Simulation summary

## orthorhombic AuTlSb (Pna2₁, No. 33)
r²SCAN+rVV10 results
number of 5d electrons per gold atom in filled states: 9.6
Au 5d-band center vs. EF (occupied states): -4.98 eV
number of 6s electrons per thallium atom in filled states: 1.7
Tl 6s-band center vs. EF (occupied states): -6.02 eV
number of 6p electrons per thallium atom in filled states: 1.6
Tl 6p-band center vs. EF (occupied states): -3.77 eV

## rhombohedral ReCl₃ (rhenium trichloride) (R3̄m, No. 166), calculated at 300 K
r²SCAN+rVV10 results
phonon frequency below which 50% of the heat is carried for a grain size of 100 nm: 23 cm⁻¹
phonon frequency below which 90% of the heat is carried for a grain size of 100 nm: 66 cm⁻¹

## triclinic Dy₂Co(SO₄)₂(TeO₃)₂ (P1̄, No. 2), calculated at 300 K
r²SCAN+U results
volumetric specific heat at constant volume: 2.16 MJ/(m³ K)

## tetragonal ordered Mg₀.₅Zn₀.₅S(113) (P4̄m2, No. 115)
r2SCAN results
surface energy σ: 0.78 J m-2

## Sb in place of Ge at the interface of PtGe2(100) on Ge(001), 1.55×10¹⁴ per cm²
r2SCAN results
remark: the contact is strongly strained; the reference site may not be converged; a lone dopant may differ; an idealized interface; this method failed its lab check
E_seg (from bulk Ge): -1.34 eV
interfacial segregation energy relative to bulk PtGe₂: -0.76 eV
solute partitioning energy from germanium into PtGe₂: -0.58 eV

## Fe2Al3Si3 (P21/c), at 300 K
r2SCAN results
remark: metallic, and in good metals electrons carry most of the heat; the lattice part leaves out scattering by electrons, so may be too high
lattice contribution to the thermal conductivity along a within one grain of size 100 nm: 2.0 W/m·K
lattice thermal conductivity κL of an individual 100 nm crystallite along the b axis: 2.0 W/m·K
c-axis lattice thermal conductivity of a single 100 nm grain: 2.1 W/m·K

## orthorhombic Au₆ZnSn₂ (Cmmm, No. 65)
r2SCAN results
absorption cross section per particle volume (C_abs/V) for a small sphere immersed in water, 400 to 700 nm: 14 μm²/μm³
absorption cross section per particle volume (C_abs/V) for a small sphere immersed in water, 700 to 1350 nm: 2.2 μm²/μm³

## trigonal Ni₃CuAl₂ (P3m1, No. 156), biaxial ε∥ = -2.4%, (112̄0) plane
PBEsol results
calculated VBM–CBM gap: 0.00 eV

## monoclinic GeSeS (P2₁/c, No. 14), calculated at 300 K
r²SCAN+rVV10 results
median velocity of phonons carrying heat along the worst-conducting direction: 0.97 km/s
median heat-carrier lifetime in the least thermally conductive direction: 19 ps

## orthorhombic LiBeN₂H₅F₄ (lithium hydrazinium fluoroberyllate) (Pna2₁, No. 33), F vacancy defect, Wyckoff position 4a at (-0.0, 0.86, 0.48), chemical potentials set by the host's decomposition phases
r²SCAN with HSE06 band edges results
remark: further charges may be stable
E_f(q = +2, EF = E_VBM): -1.01 eV
E_f(q = +1, EF = E_VBM): -1.83 eV

## tetragonal CoIrZn (I4mm, No. 107)
r2SCAN results
magnetization M: 0.80 μB/atom

## orthorhombic Ca₂InSi (Amm2, No. 38)
r2SCAN results
plasma frequency: 2.60 eV
Fermi velocity vF (rms): 5.47 ×10⁵ m/s
ρ0λ product: 41.2 ×10⁻¹⁶ Ω m²
plasma frequency along the direction where it is lowest: 1.20 eV
ωp,max: 4.05 eV
figure of merit ρλ along the optimal transport axis: 17.5 ×10⁻¹⁶ Ω m²

## trigonal SrBeAsH (P3m1, No. 156)
r2SCAN results
formation energy relative to the convex hull: 0.0 meV atom⁻¹
cohesive energy: 3.56 eV atom⁻¹
density ρ: 4.38 g/cm^3

## orthorhombic Ba₃Cu₂O₅ (Immm, No. 71), calculated at 300 K
r2SCAN results
lattice contribution to the thermal conductivity along a within one grain of size 100 nm: 3.2 W/m·K
lattice thermal conductivity κL of an individual 100 nm crystallite along the b axis: 3.7 W/m·K
c-axis lattice thermal conductivity of a single 100 nm grain: 2.2 W/m·K

## ScMn4Si2 (P42/mnm)
r2SCAN results
scandium 3d density of states at the Fermi energy per eV per scandium atom: 0.43
manganese 3d density of states at the Fermi energy per eV per manganese atom: 0.73
silicon 3p density of states at the Fermi energy per eV per silicon atom: 0.21

## hexagonal Th₆RuTe₂ (P6̄2m, No. 189)
r²SCAN+rVV10 results
E_form: -0.71 eV atom⁻¹

## rhombohedral MgZn₂In₂O₆ (R3m, No. 160), biaxial ε∥ = +1%, (112̄0) plane
LDA results
calculated VBM–CBM gap: 0.92 eV

## Ru2FeAl (P4/mmm)
r2SCAN results
magnetization M: 0.00 μB/atom

## orthorhombic Se (selenium) (C222₁, No. 20), -1% [010] uniaxial strain
LDA results
remark: doubtful: it relaxed to a cell whose proportions differ from the given one's by over 8%
calculated Eg^dir: 0.889 eV
experimental value: unstrained Se (P3221): smallest direct gap = 1.95 eV (at an unstated temperature)

## NiAuGa4 (P4/mmm)
r2SCAN results
magnetization M: 0.00 μB/atom

## orthorhombic Sr₃AlSb₃ (Cmce, No. 64), calculated at 300 K
r²SCAN+rVV10 results
phonon frequency below which 50% of the heat is carried for a grain size of 100 nm: 39 cm⁻¹
phonon frequency below which 90% of the heat is carried for a grain size of 100 nm: 93 cm⁻¹

## orthorhombic Ni₁₄PtSn (Amm2, No. 38)
r2SCAN results
Fermi-level DOS including spin-orbit effects: 0.99 per eV per atom

## TiTaB2 (Amm2)
PBEsol results
E_form: -0.91 eV atom⁻¹

## hexagonal Nb₃AlC₂ (P6₃/mmc, No. 194), neutral C vacancy defect, under carbon-rich conditions
r2SCAN results
formation energy without structural relaxation: 1.64 eV
ΔM_net: 0.0 Bohr magnetons

## hexagonal Li₄B₃C₅ (P6₃/mmc, No. 194)
r2SCAN results
plasma energy ħω_p (r2SCAN): 3.41 eV
300 K resistivity of 8-nm-wide square nanowires calculated with the r²SCAN functional: 42.0 μΩ cm
phonon contribution to the resistivity at 77 K (Ziman formula, r2SCAN meta-GGA): 0.22 μΩ cm
Drude momentum relaxation time at T = 300 K calculated with r²SCAN: 45.0 fs
relative temperature coefficient of the electron-phonon resistivity, d(ln ρ)/dT, at 300 K: 0.609 % per K
resistivity anisotropy ρ_max/ρ_min (r2SCAN): 1.37

## monoclinic Ba₂SrNiO₄ (C2/c, No. 15)
PBEsol results
atomic volume: 16.9 Å3/atom

## Pb3GeBr6Cl2 (C2/m)
r²SCAN+rVV10 results
density-of-states mass of conduction electrons: 0.44 mₑ
conduction-band effective DOS at 300 K: 7.4e+18 per cm³
E_CB2 − E_CB1: 0.35 eV
hole effective mass: 1.1 mₑ
hole density-of-states effective mass: 1.4 mₑ
hole effective density of states (Nv) at 300 K: 4.3e+19 per cm³

## tetragonal BaPd₂F₁₁ (I4/mcm, No. 140)
HSE06 results
calculated VBM–CBM gap: 0.19 eV

## tetragonal Sc₅Pt₄Ga (P4/mmm, No. 123)
PBEsol results
remark: doubtful
density of electronic states g(E) within roughly 0.2 eV on either side of the Fermi level: 0.590 states/eV per atom

## La3CuSnS7 (P63)
r2SCAN results
average La Bader charge: 1.95 e
average Cu Bader charge: 0.40 e
average Sn Bader charge: 1.60 e
average S Bader charge: -1.12 e

## NdCuOTe (P4/nmm), holes
r²SCAN+SOC results
max. power factor/τ (T = 300 K): 4.9 ×10¹⁰ W/(m K² s)
max. power factor/τ (T = 600 K): 17 ×10¹⁰ W/(m K² s)
max. power factor/τ (T = 900 K): 32 ×10¹⁰ W/(m K² s)

## orthorhombic ordered In₀.₅Al₀.₅S(010) (Ima2, No. 46), slab thickness = 9.0 Å
mBEEF results
remark: doubtful: it includes the strain energy of another functional's geometry
surface energy σ: 0.23 J m-2